First-principles data

MACE-MPA-0 (machine-learned potential) gives the indium gallium arsenide In$_{2}$GaAs$_{3}$ (#156) (at the lattice parameters of In$_{2}$GaP$_{3}$) a min. optical phonon freq. at Γ (imag. as negative) of 24.25 1/cm.

GGA-PBEsol gives Hf$_{6}$TiMoC$_{6}$N$_{2}$ (#44) a DOS within ~0.4 eV of E$_{F}$ of 0.297 states/eV per atom and an energy relative to the composition-weighted average of Hf$_{3}$MoC$_{3}$N and Hf$_{3}$TiC$_{3}$N in their Amm2 forms of -0.687 meV atom⁻¹.

r²SCAN predicts that Ag2AuSbS4 (Pmn21) has a calculated band gap of 0.8 eV.

GW (G0W0@r2SCAN) gives ordered Ga$_{0.5}$Al$_{0.5}$N (#26) a calculated band gap of 4.9 eV.

HSE06 + spin-orbit coupling gives the interface of In$_{0.1875}$Ga$_{0.8125}$As$_{0.375}$P$_{0.625}$ with In$_{0.5625}$Al$_{0.0625}$Ga$_{0.375}$P grown on GaAs(001) a conduction band discontinuity ΔE$_{c}$ (positive if higher in In$_{0.5625}$Al$_{0.0625}$Ga$_{0.375}$P) of -0.019 eV, a valence band discontinuity ΔE$_{v}$ (positive if higher in In$_{0.1875}$Ga$_{0.8125}$As$_{0.375}$P$_{0.625}$) of 0.243 eV, a calculated band gap E$_{g}$ of In$_{0.1875}$Ga$_{0.8125}$As$_{0.375}$P$_{0.625}$ of 1.689 eV and a calculated band gap E$_{g}$ of In$_{0.5625}$Al$_{0.0625}$Ga$_{0.375}$P of 1.912 eV.

r²SCAN predicts that the zirconium nickel germanide Zr$_{3}$Ni$_{4}$Ge$_{4}$ (#71) has a nearest-neighbour bond length d(Ni–Ge) of 2.39 Å, a nearest-neighbour bond length d(Zr–Ge) of 2.76 Å and a nearest-neighbour bond length d(Zr–Ni) of 2.83 Å.

mBEEF gives the mercury indium telluride HgIn$_{2}$Te$_{4}$ (#111) a V/N of 37 Å³ per atom. Measurements on HgIn2Te4 (I-4) find a volume of 33.81 Å³/atom (diffraction).

HLE17 predicts that rhombohedral Bi$_{2}$Te$_{3}$ (+2.4% [0001] uniaxial strain, lateral dimensions fixed) has an orientationally averaged effective hole mass (harmonic average) of 0.332 m_0. Experiment gives unstrained Bi2Te3 (R-3m) a hole mass of 0.21 m_e (300 K).